How well do first-principles methods describe B2 CoAl?

Resistivity at 300 K
- lab: 14 μΩ cm (295 K)
- calculated, GGA-PBEsol: 3.783 μΩ cm
- calculated, r²SCAN: 3.474 μΩ cm

Lattice constant a
- lab: 2.85 Å (CsCl type)
- calculated, HSE: 2.877 Å
- calculated, RPBE: 2.874 Å
- calculated, PBE0: 2.873 Å
- calculated, OFR2: 2.819 Å
- calculated, AM05: 2.823 Å
- calculated, GGA-PBE: 2.852 Å
- calculated, LAK: 2.883 Å
- calculated, BLYP: 2.878 Å
- calculated, vdW-DF3-opt2: 2.834 Å
- calculated, r2SCANh: 2.85 Å
- calculated, GGA-PBEsol: 2.823 Å
- calculated, optB88-vdW: 2.845 Å
- calculated, DFT-LDA: 2.794 Å
- calculated, r²SCAN: 2.822 Å

Debye temperature
- lab: 630 K (calorimetric, adiabatic low-temperature calorimetry)
- calculated, SevenNet-0 (machine-learned potential): 514.8 K
- calculated, EAM (force field): 337 K
- calculated, GGA-PBE: 616.4 K
- calculated, optB86b-vdW: 624.8 K
- calculated, vdW-DF-cx: 620.5 K
- calculated, GGA-PBEsol: 638.5 K
- calculated, r²SCAN: 676.4 K
- calculated, DFT-LDA: 652.7 K
- calculated, HSE: 715.6 K
- calculated, CHGNet 0.3.0 (machine-learned potential): 445.3 K
- calculated, rev-vdW-DF2: 623.1 K
- calculated, r2SCAN+rVV10: 681.7 K
- calculated, RPBE: 604.1 K
- calculated, optB88-vdW: 602.4 K

Melting point
- lab: 1628 °C, or 1901 K (congruent)
- lab: 1918 K
- lab: 1648 °C, or 1921 K
- calculated, r²SCAN: 2380 K
- calculated, GGA-PBEsol: 2207 K

Entropy at 300 K
- lab: 54.4 J/(mol K) (standard entropy, cubic, 298 K)
- calculated, GGA-PBE: 43.9 J/(K mol CoAl)
- calculated, PET-OMAD-S (machine-learned potential): 41.66 J/(K mol CoAl)
- calculated, GGA-PBEsol: 42 J/(K mol CoAl)
- calculated, DFT-LDA: 41.1 J/(K mol CoAl)
- calculated, r²SCAN: 40.1 J/(K mol CoAl)

Density
- lab: 6.04 g/cm³
- lab: 6.1 g/cm³
- lab: 6.14 g/cm³ (B2, from lattice parameters)
- lab: 6.07 g/cm³ (pycnometric)
- calculated, r2SCAN+rVV10: 6.31 g/cm³
- calculated, DFT-LDA: 6.54 g/cm³
- calculated, r²SCAN: 6.27 g/cm³
- calculated, optB88-vdW: 6.2 g/cm³
- calculated, GGA-PBE: 6.153 g/cm³
- calculated, GGA-PBEsol: 6.344 g/cm³

Formation energy
- lab: -26.4 kcal/mol, or -0.572 eV/atom (formation enthalpy, CsCl type)
- calculated, PET-OMATPES (a learned potential that was trained on r2SCAN), at its own relaxed structure and not DFT's: -0.569 eV/atom
- calculated, GGA-PBE: -0.591 eV/atom
- calculated, vdW-DF3-opt2: -0.616 eV/atom
- calculated, revPBE: -0.568 eV/atom
- calculated, PW91: -0.633 eV/atom
- calculated, r²SCAN: -0.537 eV/atom
- calculated, DFT-LDA: -0.675 eV/atom
- calculated, SevenNet-l3i5 (machine-learned potential): -0.65 eV/atom
- calculated, BEEF-vdW: -0.58 eV/atom
- calculated, revTPSS: -0.609 eV/atom
- calculated, HSEsol: -0.526 eV/atom
- calculated, MACE-MPA-0 (machine-learned potential): -0.607 eV/atom
- calculated, PBE0: -0.526 eV/atom
- calculated, GGA-PBEsol: -0.62 eV/atom

Young's modulus
- lab: 294 GPa (B2)
- lab: 300 GPa (B2, 250 K)
- calculated, rev-vdW-DF2: 281.3 GPa
- calculated, MS2: 318 GPa
- calculated, GGA-PBEsol: 296.3 GPa
- calculated, PET-OMAD-S (machine-learned potential): 283 GPa
- calculated, revPBE+D3: 344 GPa
- calculated, PBE0: 287 GPa
- calculated, r²SCAN: 327 GPa
- calculated, r2SCAN+D4: 336 GPa
- calculated, DFT-LDA: 314.1 GPa
- calculated, optB88-vdW: 267.8 GPa
- calculated, PBE+D3: 324 GPa
- calculated, PET-MAD-S 1.6 (machine-learned potential): 331.9 GPa
- calculated, vdW-DF-cx: 289.8 GPa
- calculated, GGA-PBE: 273.5 GPa

Bulk modulus
- lab: 162 GPa
- calculated, PBEsol, Reuss's bound at 300 K, on the crystal relaxed again in that: 185 GPa
- calculated, BEEF-vdW: 178 GPa
- calculated, HSE: 117 GPa
- calculated, BLYP: 165 GPa
- calculated, PBE0: 125 GPa
- calculated, r²SCAN: 196 GPa
- calculated, DFT-LDA: 207.7 GPa
- calculated, rev-vdW-DF2: 186 GPa
- calculated, SevenNet-0 (machine-learned potential): 192.9 GPa
- calculated, GGA-PBEsol: 194.4 GPa
- calculated, r2SCAN+rVV10: 202.3 GPa
- calculated, AM05: 195 GPa
- calculated, GGA-PBE: 179.7 GPa
- calculated, HSE06+D3: 138 GPa

Band gap
- lab: 0 eV (metallic, no gap)
- calculated, TM: 0.00 eV
- calculated, r2SCAN-L: 0.00 eV
- calculated, r²SCAN: 0.00 eV
- calculated, optB88-vdW: 0.00 eV
- calculated, GW (G₀W₀@PBEsol): 0.00 eV
- calculated, LAK: 0.00 eV
- calculated, MS-PBEl: 0.00 eV
- calculated, HSE: 0.00 eV
- calculated, vdW-DF: 0.00 eV
- calculated, GGA-PBE: 0.00 eV
- calculated, GGA-PBEsol: 0.00 eV
- calculated, SCAN: 0.00 eV
- calculated, MS1: 0.00 eV
- calculated, DFT-LDA: 0.00 eV